DFT results

Calculations on tetragonal Ti$_2$CrCoIr$_2$Ga$_2$ (space group P$\bar{4}$m2) with r2SCAN yield a real dielectric function ε$_1$(633 nm) of 18 and an imaginary part of the dielectric constant at a wavelength of 633 nm of 19.
Calculations on CdZn2SeTe2 (space group P2) (+1.2% uniaxial strain along [010]) with r2SCAN yield a V/N of 26 Å3/atom.
Calculations on monoclinic Ba$_6$SbS$_2$Cl$_3$ (space group C2/m) with r2SCAN+rVV10 yield a mean Bader charge on barium atoms of 1.30 e, a mean Bader charge on antimony atoms of -1.89 e, a mean Bader charge on sulfur atoms of -1.55 e and a mean Bader charge on chlorine atoms of -0.94 e.
With r2SCAN, we obtain for rhombohedral KAcO$_2$ (space group R$\bar{3}$m) an average electron effective mass of 0.40 mₑ.
With r2SCAN, we obtain for orthorhombic La$_2$Co$_5$B$_4$ (space group Fmmm) a d ln M/d ln V of 4.50.
Calculations on monoclinic ZrPd$_5$ (space group C2/m) with r2SCAN yield a C46 of -2.4 GPa.
With r2SCAN, we obtain for La8PtAg2 (space group C2/m) a bare conduction-electron plasma energy E$_p$ of 2.24 eV, a lowest unscreened intraband plasma energy over electric-field directions of 2.01 eV, a position of the lowest plasmon resonance of 11.12 eV, a negative of the ratio of the real to the imaginary part of the permittivity at 633 nm of 0.58, an opaque-surface solar absorptance α$_{sol}$ of 33 % and a fraction of daylight transmitted by a 10-nm-thick film of 24 %.
Calculations on tetragonal Ba$_2$InO$_3$F (space group P4/nmm) with HSE06 yield a theoretical electronic band gap of 3.6 eV. Experimentally, Ba2InO3F (P4/nmm) has a band gap of 4.28 eV (powder, diffuse reflectance).
Calculations on PbCo3(CO3)4 (space group R32) with HSE06 yield a max. abs. magnetic moment per Co atom (within atomic spheres) of 2.64 Bohr magnetons.
With r2SCAN+rVV10, we obtain for Li2SrUTe4 (space group P2/m) an absolute value of the spin moment μ$_S$ at the U site (SOC included) of 2.02 Bohr magnetons.
With r2SCAN with HSE06 band edges, we obtain for Bi-site Sn in cubic Bi$_3$Ga$_5$O$_{12}$ (space group Ia$\bar{3}$d) (optimal growth conditions for forming the defect) a defect formation enthalpy with the Fermi energy at midgap of 1.84 eV.
With LAK, we obtain for trigonal Pb$_7$Si$_2$C$_3$ (space group P3m1) a power reflection coefficient at 589 nm of 54.08 %, a real part of the complex refractive index at 589 nm of 2.219, a k at 589 nm of 2.994, a real part of the complex refractive index at 193 nm of 1.283 and a k at 193 nm of 1.717.
With r2SCAN, we obtain for orthorhombic Cu$_3$Cr$_4$Te$_8$ (space group Imm2) an electronic density of states N(E$_F$) with SO coupling of 0.20 per eV per atom.
Calculations on tetragonal Ga$_4$SnSb$_2$Te (space group I$\bar{4}$2m) (calculated at 600 K) with r2SCAN+rVV10 yield a 50% quantile of the κ$_L$-weighted phonon frequency distribution of 33 cm-1 and a 90% quantile of the κ$_L$-weighted phonon frequency distribution of 85 cm-1.
Calculations on Ba2SnS4 (space group Ama2) with r2SCAN and r2SCAN+rVV10 yield an optical permittivity ε$_{opt}$ of 4.71, a phonon contribution to the static permittivity of 5.77, a refraction index of 2.17, a birefringence magnitude of 0.086, an electronic zero-frequency reflectivity R(0) of 0.136 and an electronic polarizability α$_e$ of 27.7 Å³ per formula unit.
Calculations on rhombohedral CaZnPI (space group R$\bar{3}$m) with r2SCAN+rVV10 yield a hull distance of 38 meV per atom, a cohesive energy E$_c$ of 3.41 eV atom⁻¹, a density of 4.25 g/cm^3 and a formation energy per atom including spin-orbit coupling of -1.175 eV atom⁻¹.
Calculations on Co2P5O16 (space group P2/c) with r2SCAN+U yield a modulus of rigidity (G) of 41.2 GPa, a Young's modulus of 97.3 GPa, a Poisson ratio (ν) of 0.18, a density of 3.02 g/cm^3, a bulk modulus of elasticity of 50.7 GPa and an elastic anisotropy index Aᵁ of 1.1.
With r2SCAN, we obtain for tetragonal ordered Zr$_{2.5}$Ti$_{0.5}$Ru$_2$ (space group P4/mmm) a magnetization M of 0.0 Bohr magnetons per atom.
With r2SCAN+rVV10 with HSE06 band edges, we obtain for cubic C(110) deposited on ScNiBi(110) a valence-band edge of C above that of ScNiBi of -1.13 eV and a conduction-band edge of C above that of ScNiBi of 3.97 eV.
With r2SCAN+rVV10, we obtain for trigonal InGaSeS (space group P3m1) a hole effective mass in the ab plane of 2.4 mₑ and a m$_h$* along c of 0.16 mₑ.
With r2SCAN+rVV10, we obtain for monoclinic Ba$_2$InSbAs (space group P2$_1$/m) an electric field gradient V$_{zz}$ at In of -11.2 ×10²¹ V/m², an asymmetry parameter of the electric field gradient at In of 0.43, a modulus of the indium nuclear quadrupole coupling e²Qq/h of 209 MHz, a position of the highest-frequency peak in the indium NQR spectrum of 34.3 MHz, an electric field gradient V$_{zz}$ at Sb of -17.3 ×10²¹ V/m² and an asymmetry parameter of the electric field gradient at Sb of 0.67.
With r2SCAN+rVV10 with HSE06 band edges, we obtain for Mg on Ga's site in GaAlTe3 (space group Cc) (in the growth that favours it most) a defect formation enthalpy with the Fermi energy at midgap of 0.36 eV.
Calculations on Cd3(AsO4)2 (space group P-1) with HSE06 yield a theoretical E$_g$^dir of 3.44 eV and a theoretical E$_{gap}$ with SO coupling of 3.32 eV.
With HSE06, we obtain for trigonal TaWAl$_{10}$ (space group P312) a theoretical electronic band gap of 0.0 eV.
Calculations on orthorhombic Ba$_3$Tb$_2$P$_4$S$_{16}$ (space group Pbcn) with BLYP (remark: 4f levels left out) yield a theoretical E$_g$^dir of 2.36 eV.
With PBEsol, we obtain for orthorhombic Ba$_2$SrY (space group Cmmm) a lowest zone-center optical phonon frequency (negative if imaginary) of 21.11 cm-1.
Calculations on Fe4CoAlB2 (space group I4/mcm) with r2SCAN yield a theoretical electronic band gap of 0.0 eV.
Calculations on monoclinic RaSrAs$_6$ (space group Cm) with r2SCAN+rVV10 yield a mean Bader charge on radium atoms of 1.36 e, a mean Bader charge on strontium atoms of 1.46 e and a mean Bader charge on arsenic atoms of -0.47 e.
Calculations on a P vacancy in orthorhombic ZnSiAsP (space group I2$_1$2$_1$2$_1$) (optimal growth conditions for forming the defect) with r2SCAN with HSE06 band edges yield a defect formation enthalpy with the Fermi energy at midgap of 2.46 eV.
Calculations on the O self-interstitial in strontianite (strontium carbonate) (optimal growth conditions for forming the defect) with r2SCAN with HSE06 band edges yield a defect formation energy ΔH$_D$,q (q = +1, E$_F$ = E$_V$) of 2.15 eV, a defect formation energy ΔH$_D$,q (q = 0, E$_F$ = E$_V$) of 2.96 eV, a defect formation energy ΔH$_D$,q (q = -1, E$_F$ = E$_V$) of 5.73 eV and a defect formation energy ΔH$_D$,q (q = -2, E$_F$ = E$_V$) of 9.46 eV.
Calculations on trigonal Ta$_2$NbV$_3$C$_3$ (space group P3m1) with LDA yield a V/N of 12 Å3/atom.
Calculations on cubic CuFe$_5$O$_8$ (space group F$\bar{4}$3m) (calculated at 300 K) with r2SCAN+U yield a median heat-carrier MFP of 95 nm, a median v$_g$ of heat-carrying phonons of 3.3 km/s and a τ$_{median}$ of heat-conducting phonons of 25 ps.